Calculated properties

NaLi2Bi in Immm | HSE06 | formation energy -0.6 eV/atom
CrNb2O6 in P42/mnm | r2SCAN | formation energy -2.7 eV/atom
C20H20N4 in P-1 | r2SCAN+rVV10 | formation energy 0.0 eV/atom
orthorhombic zinc germanium nitride in Pna21 | PBEsol | formation energy -0.3 eV/atom
TiNiSb in F-43m | RPBE | formation energy -0.5 eV/atom
SrGaOsO5 in C2/c | r2SCAN | formation energy -2.0 eV/atom
Na2Mg3Cl8 in R-3m | r2SCAN | formation energy -2.1 eV/atom
TiTaPtAl3 in Amm2 | LDA | formation energy -0.6 eV/atom
CoZn3 in I4/mmm | r2SCAN | formation energy 0.0 eV/atom
Ti5Ge3 in P63/mcm | RPBE | formation energy -0.7 eV/atom; vs experiment: formation enthalpy = -558.4 kJ/mol (powder, 298 K, Knudsen effusion mass spectrometry)
ordered CaTe0.75S0.25 in P4/mmm | r2SCAN+rVV10 | formation energy -2.0 eV/atom
Cs2AcNp2O7 in P21 | r2SCAN+U | formation energy -3.1 eV/atom
NiAu3 in I4/mmm | r2SCAN | formation energy 0.1 eV/atom
Zr3CoIr in C2/m | r2SCAN | formation energy -0.4 eV/atom
defect chalcopyrite HgGa2Te4 in I-4 | r2SCAN+rVV10 | formation energy -0.3 eV/atom
L12 YPt3 | B3LYP | formation energy -1.2 eV/atom; vs experiment: formation enthalpy = -0.901 eV per atom (by direct synthesis calorimetry)
marcasite-type copper diselenide | r2SCAN | formation energy -0.1 eV/atom; vs experiment: formation enthalpy = -0.149 eV per atom (at 298 K, by calorimetry)
In8GaSn2 in Immm | r2SCAN | formation energy 0.1 eV/atom
LaYPd4 in F-43m | r2SCAN | formation energy -0.8 eV/atom
MgAu2 in C2/m | r2SCAN | formation energy -0.5 eV/atom
Ag3AuSe2 in R-3c | MS2 (remark: doubtful: it includes the strain energy of another functional's geometry) | formation energy 0.0 eV/atom; vs experiment: Ag3AuSe2 (I4132): formation enthalpy = -77 kJ/mol (at 298 K, by galvanic cell measurements)
ordered RbKZnSi0.5Ge0.5 in Cm, Cm ordering, 50% unlike pairs | r2SCAN | formation energy -0.1 eV/atom
ordered CuMg0.25Cd0.75Bi in P-43m | HSE06 (remark: doubtful: it includes the strain energy of another functional's geometry) | formation energy 0.0 eV/atom
CaPd12Sn3 in P4/mmm | r2SCAN | formation energy -0.5 eV/atom
Al4PAsSb2 in P3m1 | PET-OMat-S (machine-learned potential) | formation energy -0.3 eV/atom
ScCm7Mo6O30 in R-3 | r2SCAN+U | formation energy -2.8 eV/atom
Ag3SnAs7 in P21/m | r2SCAN | formation energy 0.0 eV/atom
thiospinel CuIr2S4 | r2SCAN | formation energy -0.5 eV/atom
La4Se3O in Pm-3m | r2SCAN | formation energy -2.2 eV/atom
B6P (boron subphosphide) in R-3m | r2SCAN+D3 | formation energy -0.3 eV/atom; vs experiment: formation enthalpy = -129.7 kJ/mol, or -0.19204 eV/atom (298 K, from white phosphorus; uncertainty up to 25 kcal/mol; assumed Debye temperature used, vapour equilibrium)
AuBi in P63/mmc | r2SCAN+rVV10 | formation energy 0.0 eV/atom
IrNi2AgO6 in R3 | r2SCAN (remark: doubtful) | formation energy -0.8 eV/atom